Computed values

We ran r2SCAN on Zn3As2O6 (space group Pbam) and found that its effective mass of electrons along the crystallographic a axis is 1.1 mₑ, its conduction-band effective mass along c is 1.9 mₑ and its electron effective mass along b is 2.2 mₑ. We ran r2SCAN on Ti5Ge (010) (space group Cmmm) (TiGe termination above Ti and, on the other side, Ti termination above Ti and Ti) and found that its mean specific surface energy is 1.57 J m⁻² and its half the trace of the mean surface stress tensor (tensile positive) is 1.2 N/m. Measurements on V3Si (Pm-3n) find a formation enthalpy of -185.6 kJ/mol (powder, calorimetry). We ran optB86b-vdW on A15 V3Si (space group Pm-3n) and found that its ΔHf is -0.46 eV per atom. We ran r2SCAN+rVV10 with HSE06 band edges on the LaYO3(110)/ZnO(11-20) heterojunction and found that its band offset VBM(LaYO3) − VBM(ZnO) is 0.103 eV and its band offset CBM(LaYO3) − CBM(ZnO) is 3.94 eV. In experiments on ZnC2O4·4H2O (P3121), the volume is 10.13 Å³/atom (173 K, diffraction). We ran r2SCAN+rVV10 on ZnC2O4·4H2O (space group P3121) and found that its V/N is 9.3 Å³/atom. When FeGa2Se2S2 (space group C2) is calculated with r2SCAN, the E_above_hull is 18 meV atom⁻¹, the E_coh per atom is 3.72 eV per atom and the mass density is 4.34 g/cm³. When Ti2Co4GeAl (space group P4/mmm) is calculated with MACE-MPA-0 (machine-learned potential), the ΔHf is -0.46 eV per atom. When MoNi9In2 (space group P4/mmm) is calculated with r2SCAN, the R at λ = 450 nm is 62 %, the R at λ = 550 nm is 64 %, the R at λ = 633 nm is 63 % and the R at λ = 650 nm is 64 %. When Zr3HgO (space group Cmcm) is calculated with r2SCAN, the B0 is 145 GPa. We ran BEEF-vdW on HfZrSn2S8 (space group P2/m) and found that its computed bandgap is 0.31 eV. When Sr2CaAu4Ga3 (space group P-4m2) is calculated with r2SCAN, the real permittivity ε′ at 633 nm is -9.7 and the dielectric loss factor ε″ at 633 nm wavelength is 13. We ran r2SCAN + SOC on BaScSe2F (space group P4/mmm) and found that its undoped a-axis Seebeck coefficient at 600 K is -157 uV/K, its undoped a-axis Seebeck coefficient at 900 K is -133 uV/K, its undoped c-axis Seebeck coefficient at 600 K is 236 uV/K and its undoped c-axis Seebeck coefficient at 900 K is 225 uV/K. We ran r2SCAN on BaMg3Au2 (space group P6/mmm) and found that its shear elastic modulus is 22.5 GPa, its modulus of elasticity is 58.8 GPa, its Poisson's ratio ν is 0.31, its mass density is 6.85 g/cm³, its bulk modulus under hydrostatic loading is 50.6 GPa and its Ranganathan–Ostoja-Starzewski anisotropy index is 0.18. We ran LDA on ScIn2AuO6 (space group P-1) (remark: doubtful: it includes the strain energy of another functional's geometry) and found that its mixing energy relative to Sc3AuO6 and In3AuO6 in the P-1 structure is 31.47 meV atom⁻¹. We ran r2SCAN+rVV10 on F-43m CuCl(110) on F-43m BeSe(110) and found that its work of separation W_sep is 0.89 J m⁻², its closest approach of atoms across the junction is 2.09 Å and its interface dipole Δ is -0.61 eV. We ran r2SCAN on tetragonal ZrOS (space group P4/nmm) and found that its B0 is 179 GPa.